Calculated properties

At the r²SCAN+rVV10 with HSE06 band edges level, a film of SiS2(100) (Ibam) on SnO2(101) (P42/mnm) shows a band offset VBM(SiS2) − VBM(SnO2) of 1.90 eV and a band offset CBM(SiS2) − CBM(SnO2) of 2.93 eV.
At the r²SCAN+U level, LaCrO4Cl (space group P21/c, No. 14) shows a calculated lowest direct bandgap of 2.67 eV and a calculated Eg^SOC of 2.67 eV.
At the HSE06+D3(BJ) level, ordered PdSe0.25S1.75 (space group P3m1, No. 156) shows an average volume per atom of 16.4 Å³ per atom.
At the DFT-PBEsol level, intermetallic Au3Al (space group P-6m2, No. 187) shows an ab-plane electron-phonon resistivity at room temperature of 10.04 uOhm cm, a c-axis electron-phonon resistivity at room temperature of 8.407 uOhm cm, an e-ph coupling constant of 0.262 and an electron mean free path λ (300 K) of 17.76 nm.
According to DFT-r2SCAN, Ba4CaCu2O6(CO3) (space group Amm2) has an E_hull of 0.0 meV per atom, a cohesive energy of 5.32 eV/atom and a ρ of 5.33 g cm⁻³.
At the r²SCAN+U level, the sodium thallium copper fluoride Na4TlCu3F12 (space group Im-3, No. 204) shows a Tl 6s PDOS per atom integrated over occupied states of 1.9, a mean energy of the filled thallium 6s states measured from the Fermi level of -1.78 eV, a Tl 6p PDOS per atom integrated over occupied states of 0.4, a mean energy of the filled thallium 6p states measured from the Fermi level of -2.52 eV, a Cu 3d PDOS per atom integrated over occupied states of 8.9 and a mean energy of the filled copper 3d states measured from the Fermi level of -3.17 eV.
According to r²SCAN+rVV10, Ge2P2S6 (space group Pc, No. 7) has a vibrational free energy F_vib at T = 50 K of 46 meV per atom, a vibrational free energy F_vib at T = 100 K of 42 meV per atom, a vibrational free energy F_vib at T = 200 K of 26 meV per atom, a vibrational free energy F_vib at T = 298 K of 0.0 meV per atom, a vibrational free energy F_vib at T = 600 K of -118 meV per atom and a vibrational free energy F_vib at T = 1000 K of -333 meV per atom.
Experimentally, SrPbO3 (Pnma) has a band gap of 1.76 eV (optical). At the DFT-HSE06 level, orthorhombic SrPbO3 (space group Pnma, No. 62) shows a calculated lowest direct bandgap of 1.38 eV.